DFT results

We ran PBE0 on double perovskite Cs₂F₆InK and found that its formation enthalpy is -2.88 eV per atom.
When MgGa2ZrN4 [R3m] is calculated with r²SCAN+rVV10, the compression modulus is 187 GPa.
When LiSn₄Tc [I4/mcm, #140] is calculated with r²SCAN+rVV10, the atomic volume is 20.9 Å3/atom.
When AuLa [Pnma, #62] is calculated with DFT-PBEsol, the electron-phonon resistivity at 300 K is 65.3 micro-ohm cm.
When LaMnO₄Sr [I4mm, #107] is calculated with r²SCAN+U (remark: the magnetic order is undecided), the saturation magnetization is 0.49 T, the abs((N_↑ − N_↓)/(N_↑ + N_↓)) at EF is 100 % and the lowest energy among non-FM spin configurations, referenced to FM is 2.2 meV per magnetic atom.
When LiO₆V₃ [P2₁/c, #14] is calculated with DFT (r2SCAN), the maximum magnetic moment on an individual atom is 1.32 μ_B, the saturation magnetization is 0.50 T, the abs((N_↑ − N_↓)/(N_↑ + N_↓)) at EF is 100 % and the lowest energy among non-FM spin configurations, referenced to FM is 8 meV per magnetic atom.
We ran DFT-PBEsol on a (010)-oriented MoW₃ surface [Cmmm, #65] (film 4.5 angstroms in thickness) and found that its average nearest-neighbor distance is 2.583 Å, its extent of the slab's atomic coordinates along the surface normal is 2.093 Å and its smallest interatomic separation is 2.546 Å.
We ran DFT-PBEsol on Al₂C₂Sn [P3̄m1, #164] and found that its formation enthalpy is 0.38 eV per atom.
When CaNi2SiAs [P4/nmm] is calculated with r²SCAN+rVV10, the crystal density is 5.60 g/cm3, the formation energy with respect to competing phases is 121 meV/atom, the cohesive energy (E_coh) is 4.70 eV per atom and the density of states at the Fermi level is 0.57 per eV per atom.
We ran DFT (r2SCAN) on H₆LaRh₄ [P6̄m2, #187] and found that its total magnetic moment per atom is 0.00 μB per atom.
When AuZn₃ [Fm3̄m, #225] is calculated with DFT-PBEsol, the atomic volume is 14.7 Å3/atom. When AuZn3 (Pm-3n) is measured, the volume is 15.43 Å³/atom (diffraction).
When tetragonal KN₃ is calculated with DFT (r2SCAN), the atomic volume is 16.3 Å3/atom. In experiments on KN3 (I4/mcm), the volume is 16.62 Å³/atom (diffraction).
We ran optB88-vdW on Ba₂N [R3̄m, #166] and found that its density of states within about 0.2 eV of the Fermi energy is 0.599 states/eV per atom and its avg. Fermi velocity vF is 2.935 10⁵ m/s.
We ran hybrid DFT (HSE06) on BaBiO₆SrTa [Pc, #7] and found that its calculated E_gap is 3.85 eV.
We ran DFT-PBE on I_S in a sheet of GaS (1 of 18 replaced) (remark: doubtful) and found that its WF is 4.07 eV.
We ran DFT-PBE on RhSe₅Ta₂ [Cmcm, #63] and found that its transport spin polarization (negative if minority spins dominate) is 0.0 % and its plasma frequency anisotropy ωp,max/ωp,mid is 2.2.
When V_Si⁰ in CSiTi₂ [Pmm2, #25] (+0.8% biaxial strain in the (001) plane of the ordered structure, 32-atom supercell, referenced to the pure elements) is calculated with DFT-PBEsol, the E_f is 2.10 eV.
We ran r²SCAN, from the optical spectrum on CsCl-type CoTi (wavelength: 633, thickness: 10) and found that its free-carrier plasma energy is 4.73 eV.
When w-AlN (+2% biaxial strain parallel to (0001)) is calculated with DFT-PBEsol, the lattice parameter a is 3.183 Å, the c-axis length is 4.930 Å, the crystal density is 3.146 g/cm3, the average nearest-neighbor distance is 1.914 Å, the shortest N–neighbor distance in the first coordination shell is 1.914 Å and the maximum distance from N to its first-shell neighbors is 1.919 Å. Experimentally, unstrained AlN (P63mc) has a = 3.112, c = 4.98 Å. Experimentally, unstrained AlN (hexagonal, P63mc) has a density of 3.26 g/cm³ (theoretical).
We ran r²SCAN+rVV10 on As₂Cu₃KLi₂ [R3̄m, #166] and found that its formation enthalpy is -0.35 eV per atom.
When Tl3Ag5Se4 [Pm] (no spin) is calculated with DFT-PBE, the atomic volume is 27.1 Å3/atom.
When K2CoMnF6 [P4/mmm] is calculated with r²SCAN+U, the total magnetic moment per atom is 0.00 μB per atom.
When Ge₂SeTe [Pm, #6] is calculated with r²SCAN+D4, the total magnetic moment per atom is 0.00 μB per atom.
We ran DFT (r2SCAN) on AlCeNi₄ [Cmmm, #65] and found that its maximum magnetic moment on an individual atom is 0.34 μ_B, its saturation magnetization is 0.05 T, its abs((N_↑ − N_↓)/(N_↑ + N_↓)) at EF is 39 % and its lowest energy among non-FM spin configurations, referenced to FM is 1 meV per magnetic atom.